DFT results

Calculations on ScBi₃S₆ (R3̄) with r2SCAN meta-GGA yield a magnetic moment of 0.00 μB/atom. Calculations on TiGaAl (I41/amd) with r2SCAN meta-GGA yield a volume of 15.4 Å³/atom. With r2SCAN meta-GGA, we obtain for Cu₂BaRb₂H₆ (C2/m) a r2SCAN gap without the coupling of 1.20 eV. Calculations on the V_As defect in AgSnO₅As (C2/c) with r²SCAN with HSE06 band edges (remark: further charges may be stable) yield a unpaired electrons (charge 0) of 1 and a unpaired electrons (charge -2) of 1. With r2SCAN meta-GGA, we obtain for GaV₂Ti (Cmcm) a resistivity times mean free path along worst axis of 27.2 ×10⁻¹⁶ Ω m². With r²SCAN+U, we obtain for Fe2Al9Si4O24 (C2/m) a largest spin moment within a sphere of 3.54 μB. Calculations on the (100) surface of AuSnAs (C2) (10.0 Å film) with r2SCAN meta-GGA yield a theoretical band gap of 0.00 eV. Calculations on MoNaCs₂Cl₆ double perovskite with r²SCAN + spin-orbit coupling yield an orbital moments (spins along c, Mo) of -0.057 μB and an orbital moments (spins along a, Mo) of -0.057 μB. With r²SCAN + spin-orbit coupling, we obtain for K3Ti2TaO8 (P-3m1) a valence spin splitting of 0.00 meV, a valence spin splitting coefficient α of 0.00 eV Å, a conduction spin splitting of 0.00 meV and a conduction spin splitting coefficient α of 0.00 eV Å. With r²SCAN+rVV10, we obtain for TcK₂OCl₅ (Pnma) an electron effective mass of 4.00 m_e. With r2SCAN meta-GGA, we obtain for CdCaO₂ (P4/mmm) a shear modulus (Hill average) of 69.58 GPa, a Young's modulus (Hill average) of 177.3 GPa, an elastic constant C11 of 221.7 GPa, an elastic constant C12 of 90.24 GPa and an elastic constant C13 of 79.00 GPa. Calculations on Al₂LaGe₂ (P3̄m1) with r2SCAN meta-GGA yield a resistivity at 300 K of 24.0 μΩ cm. In experiments on BAs (F-43m) at ambient pressure, the refractive index is 3.04 (at 908 nm, Fabry-Perot interference). With HLE16, we obtain for cubic BAs (F-43m) (at 6 GPa) a mean electronic relative permittivity of 8.984, a long-wavelength refractive index (mean over directions) of 2.997 and a birefringence (extraordinary less ordinary index) of 0.000. With r²SCAN+rVV10 with HSE06 band edges, we obtain for cubic AlSb(110) contacted by orthorhombic AuSn₄(001) (remark: this method failed a lab check: a barrier's change between two metals on one substrate) an electron barrier of 1.05 eV and a hole barrier of 0.502 eV. As measured, Mg5Ca2Si8O22F2 (C2/m) has a volume of 11.51 Å³/atom (diffraction). Calculations on fluoro-tremolite Mg₅Ca₂Si₈O₂₂F₂ with r2SCAN meta-GGA yield a volume of 11.6 Å³/atom. Calculations on GaInCdSe₂Te₂ (C2) (uniaxial [001] strain of -2.4%) with r2SCAN meta-GGA yield a lowest optical phonon at the zone centre (negative if imaginary) of 48.92 cm⁻¹, a mean electronic relative permittivity of 7.434 and a long-wavelength refractive index (mean over directions) of 2.727. With r²SCAN+rVV10, we obtain for CaKAsCl₆ (P312) an energy above hull of 62 meV/atom, a cohesive energy of 3.37 eV/atom and a density of 2.32 g/cm³. Calculations on CuPtNi₁₄ (Amm2) with r2SCAN meta-GGA yield a mean Bader charge (Ni) of 0.04 e, a mean Bader charge (Pt) of -0.70 e and a mean Bader charge (Cu) of 0.14 e. With r²SCAN + spin-orbit coupling, we obtain for holes in Ba5As2O2 (Ima2) a Seebeck coefficient at 300 K (doping 1e+18 per cm³) of 615 μV/K, a Seebeck coefficient at 300 K (doping 1e+19 per cm³) of 417 μV/K, a Seebeck coefficient at 300 K (doping 1e+20 per cm³) of 221 μV/K and a Seebeck coefficient at 300 K (doping 1e+21 per cm³) of 48 μV/K. Calculations on a-Si₀.₇₉Ti₀.₂₁O₂ with r²SCAN+rVV10 (remark: a learned potential made the glass; the cells have voids; this method failed its lab check; its conductivities tend to be low) yield a Allen-Feldman thermal conductivity at 300 K of 0.889 W/(m K) and a thermal diffusivity at 300 K of 0.515 mm²/s. With r2SCAN meta-GGA, we obtain for MgPdF₆ (R3̄) (at the lattice parameters of PdZnF₆) (remark: without LO-TO splitting) a highest zone-center phonon of 605 cm-1. Calculations on C₁₃H₅F₅O₂ (P2₁) with r²SCAN+rVV10 yield an energy above hull of 378 meV/atom, a cohesive energy of 5.34 eV/atom and a density of 1.83 g/cm³. With r2SCAN meta-GGA, we obtain for Pd₅Ti₃ (Ibam) a reflectance (450 nm) of 51 %, a reflectance (550 nm) of 53 %, a reflectance (633 nm) of 51 % and a reflectance (650 nm) of 51 %. As measured, Cd3Cs2Te4 (Ibam) has a band gap of 2.45 eV (direct). Calculations on Cd₃Cs₂Te₄ (Ibam) with G0W0 with spin-orbit coupling yield a theoretical band gap of 2.76 eV. Calculations on the (010) surface of MgBeCd2Te4 (Cm) (6.6 Å film) with HSE06 hybrid DFT yield a surface electron affinity of 3.36 eV. With HSE06 hybrid DFT, we obtain for Ag₂YMgSi₂ (P3̄m1) a theoretical band gap of 0.00 eV. With r²SCAN+rVV10 with HSE06 band edges, we obtain for the V_Cd defect in ZnCd₂Te₂Se (Cmc2₁) (remark: further charges may be stable) an emission width at 300 K (electron capture at charge -1) of 0.31 eV. With r2SCAN meta-GGA, we obtain for IrGaCa₂O₆ (C2/m) a volume of 11.3 Å³/atom. With r2SCAN meta-GGA, we obtain for CaMgMo2O8 (I-4m2) a distance to the next valence band of 0.01 eV. With r²SCAN+U, we obtain for MnCo₃Cu₂O₈ (P2₁3) a magnetisation of 0.17 T. With r²SCAN+rVV10, we obtain for C₁₀H₁₉Br₂N₃ (P2₁) an elastic constant (C11) of 20.5 GPa, an elastic constant (C12) of 9.1 GPa, an elastic constant (C13) of 8.1 GPa, an elastic constant (C22) of 14.2 GPa, an elastic constant (C23) of 11.4 GPa and an elastic constant (C33) of 21.7 GPa. With r²SCAN+rVV10, we obtain for ErPr₂Cs₃Te₆ (C2/m) a distance to the next valence band of 0.00 eV.